Simulation summary

| Formula | Symmetry | Case | Method | Remark | Result | experimental value |
|---|---|---|---|---|---|---|
| O4 Ti1 V1 | C2221 | (111) facet | r²SCAN+U | - | surface energy 0.76 J/m2 | - |
| Bi3 In5 S12 | C2/m | - | DFT (r2SCAN) | - | elastic constant (C11) 60.9 GPa; elastic constant (C12) 24.5 GPa; elastic constant (C13) 29.3 GPa; elastic constant (C22) 107 GPa; elastic constant (C23) 34.7 GPa; elastic constant (C33) 82.0 GPa | - |
| ramsdellite TiO2 | Pnma | (001) facet, terminated by O over O and Ti | DFT (r2SCAN) | - | calculated gap at face 2.95 eV | - |
| Ga3 Ge1 Ni2 | Pnma | - | DFT (r2SCAN) | - | ratio of the second-greatest to the greatest of the three principal plasma energies 0.94; share of sunlight that a flat surface absorbs 30 %; transmittance of daylight through a film 10 nm thick 33 %; plasmonic quality −ε1/ε2 at 800 nm 1.91; reflectance at 800 nm 81 %; contrast of the reflectance between polarisations at 800 nm 0 points | - |
| Nd2ScInO6 | P31m | - | r²SCAN+rVV10 | - | density 6.16 g/cm³; energy above competing phases 55 meV/atom | - |
| C6H10NNaO9S | P-1 | - | r²SCAN+rVV10 shifted to the HSE06 gap | - | refractive index at long wavelengths 1.74; electronic permittivity 3.02; refractive index at 589 nm 1.80; birefringence at long wavelengths 0.344; birefringence at 589 nm 0.423; Abbe number 14 | - |
| Ca2 In1 O8 Rh3 | R3m | - | DFT (r2SCAN) | - | bulk over shear modulus 4.94; longitudinal sound speed 5.81 km/s; transverse sound speed 2.32 km/s; mean sound speed 2.63 km/s; Debye temperature 335 K; minimum lattice thermal conductivity 1.1 W/(m K) | - |
| N3 Ti2 Zr2 | C2/m | (100) facet, terminated by N over Zr | DFT (r2SCAN) | - | work function 4.98 eV | - |
| Br2 H1 K1 | I4/mcm | sheared by +1.5% between the [001] and [100] axes | rSCAN | - | electron effective mass 0.35 m_e | - |
| As2 Ca1 La1 Pt2 | P-3m1 | - | DFT (r2SCAN) | - | plasma frequency 3.74 eV; rms Fermi velocity 7.45 ×10⁵ m/s; resistivity times mean free path 26.9 ×10⁻¹⁶ Ω m²; lowest plasma frequency 0.79 eV; highest plasma frequency 4.55 eV; resistivity times mean free path along best axis 18.2 ×10⁻¹⁶ Ω m² | - |
| Hf2 Ni9 Sn1 | P4/mmm | - | DFT (r2SCAN) | - | permittivity at 633 nm (ε1) -6.9; permittivity at 633 nm (ε2) 33 | - |
| 2H-SiC | P63mc | Si vacancy, in the growth that favours it most | r²SCAN with HSE06 band edges | - | formation energy with Fermi level in mid gap 6.38 eV | - |
| Ag4 Ge2 S1 Te5 | Cm | - | DFT (PBEsol) | - | bulk modulus 49 GPa | - |
| Al1 Co2 Mn1 | Fm-3m | double counting: fixed, bands: r2scan, kelvin: 600 | r²SCAN+DMFT at 600 K with a fixed double counting | - | resistivity's change with a tenth of the assumed scattering rate 12 %; paramagnet's power factor at 600 K by DMFT 0.3 μW/(cm K²); paramagnet's electronic thermal conductivity at 600 K by DMFT 7.6 W/(m K) | - |
| Ir2 Te1 | P63/mmc | - | MS2 | doubtful: it includes the strain energy of another functional's geometry | formation energy 0.33 eV/atom | - |
| olivine Mg2SiO4 | - | holes | HSE06+SOC | - | Seebeck coefficient at 600 K (doping 1e+18 per cm³) 700 μV/K; Seebeck coefficient at 600 K (doping 1e+19 per cm³) 502 μV/K; Seebeck coefficient at 600 K (doping 1e+20 per cm³) 306 μV/K; Seebeck coefficient at 600 K (doping 1e+21 per cm³) 126 μV/K | - |
| CrRu3 | P63/mmc | - | DFT (r2SCAN) | - | Curie temperature 1150 K; mean field temperature 1340 K; Curie Weiss temperature 1340 K; magnon bandwidth 401 meV | - |
| Cr1 W8 | I4/mmm | - | DFT (r2SCAN) | - | interband ε2 (3 eV) 21; interband ε2 (5 eV) 21 | - |
| Au3 Ga1 Y4 | Cm | - | PET-OMAD-S (machine-learned potential) | - | formation energy -0.83 eV/atom | - |
| Fe3 Sn1 | P63/mmc | 120° magnetic order | DFT (PBEsol) | - | density of states within about 0.2 eV of the Fermi level 1.639 states/eV per atom; largest spin moment on one atom 1.835 μB; energy relative to the parallel start 245.9 meV per Fe atom | Fe3 Sn1 (P63/mmc): ordered moment 2.2 μB (for Fe, saturation magnetisation) |
| HfZrO4(001) (P-1) [baddeleyite (001)] deposited on La2O3(01-11) (P-3m1) | - | - | r²SCAN+rVV10 | - | work of separation 2.18 J/m²; shortest distance across 2.02 Å; interface dipole 1.97 eV | - |
| NbAs(001) (I41md) deposited on TiW(100) (Fd-3m) [bcc (100)] | - | - | r²SCAN+rVV10 | - | shortest distance across 2.33 Å | - |
| Co1 In1 O6 Sr3 | R-3c | - | r²SCAN+U | - | electron effective mass 12.00 m_e | - |
| amorphous Hf74Al17Si9 oxide | - | - | r²SCAN+rVV10 | a learned potential made the glass | mean Born charge (Al) 3.01 e; mean Born charge (Hf) 4.87 e; mean Born charge (O) -2.33 e; mean Born charge (Si) 3.62 e | - |